Experimentally, KPF6 (Pa-3) has a volume of 14.32 Å³/atom (diffraction). DFT-r2SCAN predicts that KPF6 [R-3] has a volume per atom of 13.0 Å³ per atom.
rev-vdW-DF2 predicts that SnHfSiGeO7 [#1] has a volume per atom of 13.4 Å³ per atom.
DFT (LDA) predicts that AgMnTe2 [#160] (remark: not the ground state; doubtful) has a volume per atom of 22.4 Å³ per atom.
HSEsol predicts that Cr2GaC [P63/mmc] has a volume per atom of 11.8 Å³ per atom.
DFT-r2SCAN gives RuCu3Al4 [#123] a volume per atom of 13.0 Å³ per atom.
r²SCAN+D3(BJ) predicts that CsRbScInO4 [#10] has a volume per atom of 15.7 Å³ per atom.
DFT-HSE06 predicts that YRuIn5 [P4/mmm] has a volume per atom of 22.8 Å³ per atom.
DFT-PBEsol predicts that Y2SbO2 [#139] has a volume per atom of 19.1 Å³ per atom.
DFT-r2SCAN gives Ba5Ag4In [#123] a volume per atom of 34.9 Å³ per atom.
PET-OMAD-S (machine-learned potential) gives MgCd2ZnTe2S2 [#35] a volume per atom of 27.2 Å³ per atom.
Experiment gives unstrained AgGaS2 (I-42d) a volume of 21.30 Å³/atom (diffraction). AM05 predicts that chalcopyrite AgGaS2 [I-42d] (+2.4% uniaxial strain along [110]) has a volume per atom of 21.2 Å³ per atom.
WC predicts that NbPtAl2 [#123] (+1.5% uniaxial strain along [001]) has a volume per atom of 15.4 Å³ per atom.
MACE-MPA-0 (machine-learned potential) gives TiNbVW [#216] (at 6 GPa) a volume per atom of 15.5 Å³ per atom.
HISS predicts that Zr2NbC [#187] has a volume per atom of 17.4 Å³ per atom.
PET-OMat-S (machine-learned potential) gives CaGe2Te3 [#71] a volume per atom of 29.4 Å³ per atom.
DFT-HSE06 predicts that Ta4CN [#12] has a volume per atom of 13.5 Å³ per atom.
When SrSiN2 (P21/c) is measured, the volume is 13.71 Å³/atom (150 K, diffraction). DFT-PBEsol predicts that SrSiN2 [#122] has a volume per atom of 13.0 Å³ per atom.
DFT-r2SCAN predicts that La2NiAgZn [P21/m] has a volume per atom of 23.6 Å³ per atom.
DFT-r2SCAN predicts that LaPt2Ga5 [#71] has a volume per atom of 18.6 Å³ per atom.
DFT-r2SCAN predicts that Hf4Pd3Se [#38] has a volume per atom of 18.5 Å³ per atom.
r²SCAN+U gives K3Ni2AsO6 [C2/m] a volume per atom of 12.0 Å³ per atom.
DFT-r2SCAN gives NaMgAsO4 [#82] a volume per atom of 15.1 Å³ per atom.
DFT-r2SCAN predicts that IrNi6Ag [Fmmm] has a volume per atom of 11.9 Å³ per atom.
MACE-MPA-0 (machine-learned potential) predicts that MgScAu4Zn2 [#160] (R3m order with 75% unlike pairs) has a volume per atom of 17.5 Å³ per atom.
DFT-HSE06 predicts that Cu2MnSnTeSe3 [Cm] has a volume per atom of 25.5 Å³ per atom.
r²SCAN+rVV10 predicts that KInSb [#12] has a volume per atom of 35.6 Å³ per atom.
r²SCAN+U predicts that Ti3SiO8 [C2/c] has a volume per atom of 9.5 Å³ per atom.
In experiments on HoPt2 (Fd-3m), the volume is 18.19 Å³/atom (diffraction). DFT-PBE predicts that HoPt2 [Fd-3m] has a volume per atom of 18.8 Å³ per atom.
WC gives AlBN2 [#156] (at 10 GPa) a volume per atom of 7.9 Å³ per atom.
When Sr2FeMoO6 (I4/mmm) is measured, the volume is 12.28 Å³/atom (diffraction). r²SCAN+U gives Sr2FeMoO6 [C2/m] a volume per atom of 12.3 Å³ per atom.
DFT-HSE06 predicts that KTlZn2P2 [#164] has a volume per atom of 24.5 Å³ per atom.
DFT-r2SCAN predicts that CuBe3BS5 [#20] has a volume per atom of 14.3 Å³ per atom.